First-principles data

Within Boltzmann equation in r2SCAN, AgInS4Sn (P4122) (temperature: 300, grain: 20) is found to have a r2SCAN BTE lattice thermal conductivity at 300 K, averaged over x, y and z of 2.08 W m⁻¹ K⁻¹, a lattice contribution to the thermal conductivity along the least conducting axis at 300 K, calculated by solving the BTE with the r²SCAN functional of 2.01 W m⁻¹ K⁻¹, an anisotropy factor κ_lat(max)/κ_lat(min) at T = 300 K from the BTE with the r2SCAN meta-GGA of 1.11, a mean phonon Γ/ω at 300 K (r2SCAN BTE) of 3.00 %, a relative coherence contribution to the lattice thermal conductivity at 300 K (BTE, r2SCAN) of 12.29 % and a mean phonon thermal conductivity κph at 300 K and 20 nm grain size calculated with the r2SCAN functional of 0.892 W m⁻¹ K⁻¹.
Within Boltzmann equation in r2SCAN+rVV10, Au2BaS2 (I41/amd) (temperature: 300) is found to have a r2SCAN BTE lattice thermal conductivity at 300 K, averaged over x, y and z of 1.58 W m⁻¹ K⁻¹, a lattice contribution to the thermal conductivity along the least conducting axis at 300 K, calculated by solving the BTE with the r²SCAN functional of 0.98 W m⁻¹ K⁻¹, an anisotropy factor κ_lat(max)/κ_lat(min) at T = 300 K from the BTE with the r2SCAN meta-GGA of 1.92, a mean phonon Γ/ω at 300 K (r2SCAN BTE) of 2.08 % and a relative coherence contribution to the lattice thermal conductivity at 300 K (BTE, r2SCAN) of 9.38 %.
CsMnP (P4/nmm) (temperature: 300) was studied in Boltzmann equation in r2SCAN+rVV10 (remark: without scattering by spins), where its r2SCAN BTE lattice thermal conductivity at 300 K, averaged over x, y and z equals 3.79 W m⁻¹ K⁻¹ and its lowest directional κL at 300 K (r2SCAN+vdW) equals 1.22 W m⁻¹ K⁻¹.
Ti4Al2CO (Pmma) (temperature: 300, grain: 20) was studied in Boltzmann equation in r2SCAN (remark: without scattering by electrons; metallic, and in good metals electrons carry most of the heat; the lattice part leaves out scattering by electrons, so may be too high), where its r2SCAN BTE lattice thermal conductivity at 300 K, averaged over x, y and z equals 20.49 W m⁻¹ K⁻¹, its lattice contribution to the thermal conductivity along the least conducting axis at 300 K, calculated by solving the BTE with the r²SCAN functional equals 17.01 W m⁻¹ K⁻¹, its anisotropy factor κ_lat(max)/κ_lat(min) at T = 300 K from the BTE with the r2SCAN meta-GGA equals 1.53 and its mean phonon thermal conductivity κph at 300 K and 20 nm grain size calculated with the r2SCAN functional equals 7.25 W m⁻¹ K⁻¹.
Within Boltzmann equation in r2SCAN, MgAl2O4 (Imma) (temperature: 300, grain: 20) is found to have a r2SCAN BTE lattice thermal conductivity at 300 K, averaged over x, y and z of 47.32 W m⁻¹ K⁻¹, a lattice contribution to the thermal conductivity along the least conducting axis at 300 K, calculated by solving the BTE with the r²SCAN functional of 46.27 W m⁻¹ K⁻¹, an anisotropy factor κ_lat(max)/κ_lat(min) at T = 300 K from the BTE with the r2SCAN meta-GGA of 1.04, a mean phonon Γ/ω at 300 K (r2SCAN BTE) of 0.55 %, a relative coherence contribution to the lattice thermal conductivity at 300 K (BTE, r2SCAN) of 1.44 % and a mean phonon thermal conductivity κph at 300 K and 20 nm grain size calculated with the r2SCAN functional of 12.2 W m⁻¹ K⁻¹. In the lab, MgAl2O4 (spinel, Fd-3m) shows a thermal conductivity of 15.1 W/(m K) (ceramic).
MgVS2 (R-3m) (temperature: 300, grain: 20) was studied in Boltzmann equation in r2SCAN+rVV10 (remark: without scattering by spins), where its r2SCAN BTE lattice thermal conductivity at 300 K, averaged over x, y and z equals 12.38 W m⁻¹ K⁻¹, its lattice contribution to the thermal conductivity along the least conducting axis at 300 K, calculated by solving the BTE with the r²SCAN functional equals 12.27 W m⁻¹ K⁻¹, its anisotropy factor κ_lat(max)/κ_lat(min) at T = 300 K from the BTE with the r2SCAN meta-GGA equals 1.01 and its direction-averaged lattice thermal conductivity κL for 20 nm grains at 300 K from dispersion-corrected r2SCAN equals 5.7 W m⁻¹ K⁻¹.
Within Boltzmann equation in r2SCAN, Ag2CdSnTe4 (I-4) (temperature: 300) is found to have a r2SCAN BTE lattice thermal conductivity at 300 K, averaged over x, y and z of 1.44 W m⁻¹ K⁻¹, a lattice contribution to the thermal conductivity along the least conducting axis at 300 K, calculated by solving the BTE with the r²SCAN functional of 1.42 W m⁻¹ K⁻¹, an anisotropy factor κ_lat(max)/κ_lat(min) at T = 300 K from the BTE with the r2SCAN meta-GGA of 1.05, a mean phonon Γ/ω at 300 K (r2SCAN BTE) of 5.60 % and a relative coherence contribution to the lattice thermal conductivity at 300 K (BTE, r2SCAN) of 5.92 %.
HgCd3Te4 (P-43m) (temperature: 300) was studied in Boltzmann equation in r2SCAN+rVV10, where its r2SCAN BTE lattice thermal conductivity at 300 K, averaged over x, y and z equals 1.24 W m⁻¹ K⁻¹, its lattice contribution to the thermal conductivity along the least conducting axis at 300 K, calculated by solving the BTE with the r²SCAN functional equals 1.24 W m⁻¹ K⁻¹, its anisotropy factor κ_lat(max)/κ_lat(min) at T = 300 K from the BTE with the r2SCAN meta-GGA equals 1.00, its mean phonon Γ/ω at 300 K (r2SCAN BTE) equals 4.10 % and its relative coherence contribution to the lattice thermal conductivity at 300 K (BTE, r2SCAN) equals 7.82 %.
Within Boltzmann equation in r2SCAN, Mg3Se2Te (C2/c) (temperature: 300, grain: 20) is found to have a r2SCAN BTE lattice thermal conductivity at 300 K, averaged over x, y and z of 1.81 W m⁻¹ K⁻¹, a lattice contribution to the thermal conductivity along the least conducting axis at 300 K, calculated by solving the BTE with the r²SCAN functional of 1.68 W m⁻¹ K⁻¹, an anisotropy factor κ_lat(max)/κ_lat(min) at T = 300 K from the BTE with the r2SCAN meta-GGA of 1.17, a mean phonon Γ/ω at 300 K (r2SCAN BTE) of 6.48 %, a relative coherence contribution to the lattice thermal conductivity at 300 K (BTE, r2SCAN) of 20.61 % and a mean phonon thermal conductivity κph at 300 K and 20 nm grain size calculated with the r2SCAN functional of 1.07 W m⁻¹ K⁻¹.
Mg3O4Zn (Pm-3m) (temperature: 300) was studied in Boltzmann equation in r2SCAN, where its r2SCAN BTE lattice thermal conductivity at 300 K, averaged over x, y and z equals 22.88 W m⁻¹ K⁻¹, its minimum over directions of the r2SCAN lattice thermal conductivity (LTC) at 300 K equals 22.9 W m⁻¹ K⁻¹, its anisotropy factor κ_lat(max)/κ_lat(min) at T = 300 K from the BTE with the r2SCAN meta-GGA equals 1.00, its mean phonon Γ/ω at 300 K (r2SCAN BTE) equals 1.52 % and its relative coherence contribution to the lattice thermal conductivity at 300 K (BTE, r2SCAN) equals 2.73 %.
BiKMg (P4/nmm) (temperature: 300) was studied in Boltzmann equation in r2SCAN, where its r2SCAN BTE lattice thermal conductivity at 300 K, averaged over x, y and z equals 2.83 W m⁻¹ K⁻¹, its lattice contribution to the thermal conductivity along the least conducting axis at 300 K, calculated by solving the BTE with the r²SCAN functional equals 1.03 W m⁻¹ K⁻¹, its anisotropy factor κ_lat(max)/κ_lat(min) at T = 300 K from the BTE with the r2SCAN meta-GGA equals 3.63, its mean phonon Γ/ω at 300 K (r2SCAN BTE) equals 1.60 % and its relative coherence contribution to the lattice thermal conductivity at 300 K (BTE, r2SCAN) equals 2.00 %. Measurements on it find a thermal conductivity of 3.4 W/(m K) (single crystal, in the basal plane, 300 K, steady-state heater and sink).
La3O14PrSn4 (R-3m) (temperature: 300) was studied in Boltzmann equation in r2SCAN, where its r2SCAN BTE lattice thermal conductivity at 300 K, averaged over x, y and z equals 5.80 W m⁻¹ K⁻¹, its minimum over directions of the r2SCAN lattice thermal conductivity (LTC) at 300 K equals 5.40 W m⁻¹ K⁻¹, its anisotropy factor κ_lat(max)/κ_lat(min) at T = 300 K from the BTE with the r2SCAN meta-GGA equals 1.22, its mean phonon Γ/ω at 300 K (r2SCAN BTE) equals 2.40 % and its relative coherence contribution to the lattice thermal conductivity at 300 K (BTE, r2SCAN) equals 8.00 %.
Within Boltzmann equation in r2SCAN+rVV10, stannite Cu2CdSnS4 (I-42m) (temperature: 300) is found to have a r2SCAN BTE lattice thermal conductivity at 300 K, averaged over x, y and z of 6.62 W m⁻¹ K⁻¹, a lattice contribution to the thermal conductivity along the least conducting axis at 300 K, calculated by solving the BTE with the r²SCAN functional of 5.57 W m⁻¹ K⁻¹, an anisotropy factor κ_lat(max)/κ_lat(min) at T = 300 K from the BTE with the r2SCAN meta-GGA of 1.28, a mean relative phonon linewidth at 300 K (dispersion-corrected r2SCAN) of 1.8 % and a relative coherence contribution to the lattice thermal conductivity at 300 K (BTE, r2SCAN) of 1.70 %.